DFT results

r2SCAN predicts that rhombohedral KY(SO4)2 [R-3, no. 148] has an average volume per atom of 14.3 Å3/atom.
r2SCAN predicts that cubic MgZrIrIn [F-43m, no. 216] has an average volume per atom of 17.9 Å3/atom.
r2SCAN+rVV10 predicts that Bi2GeSe4 [R3m] has an average volume per atom of 27.3 Å3/atom.
r2SCAN gives Pd5P2 [C2/c] an average volume per atom of 14.9 Å3/atom.
When KNbO3 (P4mm) is measured, the volume is 12.98 Å³/atom (diffraction). HSE06 gives rhombohedral KNbO3 an average volume per atom of 12.9 Å3/atom.
PET-OMat-S (machine-learned potential) gives orthorhombic In3Al2As3Sb2 [Imm2, no. 44] an average volume per atom of 29.7 Å3/atom.
r2SCAN gives Li7Ti11O24 [C2/m] an average volume per atom of 10.4 Å3/atom.
OFR2 gives orthorhombic La3P2Te [Immm, no. 71] an average volume per atom of 28.9 Å3/atom.
Experimentally, Y2O2(O2) (P21/c) has a volume of 17.16 Å³/atom (diffraction). r2SCAN predicts that trigonal Y2O2(O2) [P-3m1, no. 164] has an average volume per atom of 13.6 Å3/atom.
r2SCAN+rVV10 gives rhombohedral Ca2NiCu [R3m, no. 160] an average volume per atom of 25.2 Å3/atom.
r2SCAN gives BeZn5S4Te2 [P3m1] an average volume per atom of 21.5 Å3/atom.
MACE-MPA-0 (machine-learned potential) predicts that monoclinic BaTa2O6 [C2/m, no. 12] has an average volume per atom of 16.1 Å3/atom.
r2SCAN predicts that orthorhombic CaYCuSi3 [Fmmm, no. 69] has an average volume per atom of 19.3 Å3/atom.
PBEsol predicts that orthorhombic Fe2PdPtNi4B4 [Amm2, no. 38] has an average volume per atom of 9.4 Å3/atom.
r2SCAN gives monoclinic CaCu2NiV2O8(OH)2 [P2_1, no. 4] an average volume per atom of 10.6 Å3/atom.
r2SCAN predicts that tetragonal LaPdGa5 [P4/mmm, no. 123] has an average volume per atom of 19.9 Å3/atom.
r2SCAN gives cubic YMg16Al12 [I-43m, no. 217] an average volume per atom of 19.7 Å3/atom.
r2SCAN gives Ti2TeS2 [P21/m] an average volume per atom of 21.7 Å3/atom.
r2SCAN+rVV10 gives Rb2Sc2HfS6 [C2/m] an average volume per atom of 25.5 Å3/atom.
revTPSS predicts that cubic Ca2AuBi [Fm-3m, no. 225] (ε_biax = -1.5% in the (001) plane) has an average volume per atom of 26.2 Å3/atom.
HSE06 gives Mg6CdZnTe8 [P4/mmm] an average volume per atom of 26.1 Å3/atom.
LDA predicts that orthorhombic TiAgZnAl [Pmmm, no. 47] has an average volume per atom of 14.9 Å3/atom.
r2SCAN+D3(BJ)-ATM gives tetragonal Na2GeMoN4 [I-4, no. 82] an average volume per atom of 14.0 Å3/atom.
r2SCAN+D3(BJ) gives hexagonal Ti3RhAl3Sn2 [P-62m, no. 189] an average volume per atom of 17.3 Å3/atom.